Calculated properties

When SrCd2O3 (space group #71) is calculated with evGW0 from r2SCAN, the smallest direct gap from eigenvalue self-consistent GW0 is 2.27 eV.

We ran evGW0 from r2SCAN on YOF (space group #11) and found that its smallest direct gap from eigenvalue self-consistent GW0 is 7.83 eV. In the lab, YOF (R-3m) shows a band gap of 7.2 eV (powder).

When In2GeTe (space group #122) is calculated with evGW0 from r2SCAN, the smallest direct gap from eigenvalue self-consistent GW0 is 0.48 eV.

When Mg2HgS3 (space group #43) is calculated with evGW0 from r2SCAN, the smallest direct gap from eigenvalue self-consistent GW0 is 3.47 eV.